crystal; space group; case; functional; remark; result; observed
TbScO3; Pnma; structure from r2SCAN relaxation; CAM-B3LYP; 4f levels left out; theoretical least direct gap 9.58 eV; TbScO3 (Pnma): band gap = 5.61 eV (film, ellipsometry)
C5H15Cl2NPW; P-1; -; HSE06; -; "theoretical least direct gap 3.20 eV; theoretical band gap with spin-orbit coupling 3.10 eV; theoretical least direct gap with spin-orbit coupling 3.14 eV"; -